- Mo3Ti (space group P4/mmm, #123): DFT (PBEsol) DOS within ~0.2 eV of E_F 0.684 states/eV per atom, avg. Fermi velocity v_F 5.916 10⁵ m/s, polycrystalline shear modulus in the Voigt-Reuss-Hill approximation 94.15 GPa, Hill Young's modulus E_H 248.6 GPa, stiffness matrix element C11 404.5 GPa, stiffness matrix element C12 156.4 GPa
- MoP2 (space group C2/m), (100) surface, 3.7 Å film: DFT (PBEsol) DOS within ~0.2 eV of E_F 0.566 states/eV per atom
- ordered CdS0.5Se0.5(110) (space group P4/mmm, #123), film 11.1 angstroms in thickness: DFT (PBEsol) (remark: doubtful) DOS within ~0.2 eV of E_F 0.099 states/eV per atom
- Cu3Sb (space group Fm-3m): DFT (PBE) DOS within ~0.2 eV of E_F 0.331 states/eV per atom, avg. Fermi velocity v_F 6.498 10⁵ m/s
- Pt2Si3 (space group P-3m1, #164): r2SCAN meta-GGA DOS within ~0.2 eV of E_F 0.416 states/eV per atom, orientationally averaged unscreened plasma frequency 7.231 eV, ω_p (basal plane) 7.646 eV, ω_p ∥ c 6.317 eV, bulk resistivity × MFP, directional mean 8.824 10⁻¹⁶ Ω m², in-plane ρ_0 × λ (⊥ c) 8.141 10⁻¹⁶ Ω m²
- ThSb2(100) (space group P4/nmm, #129), film 10.9 angstroms in thickness: rev-vdW-DF2 DOS within ~0.2 eV of E_F 0.543 states/eV per atom
- CuRhTa2 (space group I4/mmm, #139): DFT-LDA DOS within ~0.2 eV of E_F 0.807 states/eV per atom, avg. Fermi velocity v_F 4.545 10⁵ m/s
- D019 Ti3Sn (space group P63/mmc): r2SCAN meta-GGA DOS within ~0.2 eV of E_F 0.972 states/eV per atom
- body-centered cubic Na, P = 4 GPa: r2SCAN meta-GGA DOS within ~0.2 eV of E_F 0.377 states/eV per atom, avg. Fermi velocity v_F 11.87 10⁵ m/s, orientationally averaged unscreened plasma frequency 6.990 eV, bulk resistivity × MFP, directional mean 11.65 10⁻¹⁶ Ω m²; vs experiment: Na (Im-3m) at ambient pressure: plasma energy = 5.91 eV (from optical plasma edge, core polarisation neglected)
- antifluorite Mg2Sn (space group Fm-3m), +1.5% biaxial strain in the (001) plane: PBE+SOC DOS within ~0.2 eV of E_F 0.096 states/eV per atom
- Sc2Si (space group P63/mmc), on the lattice of Sc2Al: DFT (PBEsol) DOS within ~0.2 eV of E_F 1.385 states/eV per atom, orientationally averaged unscreened plasma frequency 3.349 eV, ω_p (basal plane) 2.522 eV, ω_p ∥ c 4.575 eV, bulk resistivity × MFP, directional mean 11.07 10⁻¹⁶ Ω m², in-plane ρ_0 × λ (⊥ c) 18.21 10⁻¹⁶ Ω m²
- epsilon-TiH2 (space group I4/mmm, #139), P = 5 GPa: DFT (PBEsol) DOS within ~0.2 eV of E_F 0.335 states/eV per atom, avg. Fermi velocity v_F 2.745 10⁵ m/s, orientationally averaged unscreened plasma frequency 3.306 eV, ω_p (basal plane) 3.222 eV, ω_p ∥ c 3.467 eV, bulk resistivity × MFP, directional mean 15.05 10⁻¹⁶ Ω m²
- Pb3Na (space group Pm-3m, #221): PBE+D3(BJ) DOS within ~0.2 eV of E_F 0.503 states/eV per atom
- delta-HfN: PBE+SOC DOS within ~0.2 eV of E_F 0.298 states/eV per atom, avg. Fermi velocity v_F 10.79 10⁵ m/s
- PdTe2 (space group P-3m1, #164): DFT (PBEsol) DOS within ~0.2 eV of E_F 0.479 states/eV per atom, avg. Fermi velocity v_F 6.661 10⁵ m/s, orientationally averaged unscreened plasma frequency 5.760 eV, ω_p (basal plane) 5.947 eV, ω_p ∥ c 5.366 eV, bulk resistivity × MFP, directional mean 12.50 10⁻¹⁶ Ω m²; vs experiment: plasma energy = 4.5 eV (roughly, in the basal plane, at a low temperature, from the optical conductivity's spectral weight, on a single crystal), plasma energy = 4.5 eV (in the basal plane, 10 K, infrared reflectivity)
- α-AuTi: SCAN DOS within ~0.2 eV of E_F 0.504 states/eV per atom, avg. Fermi velocity v_F 4.155 10⁵ m/s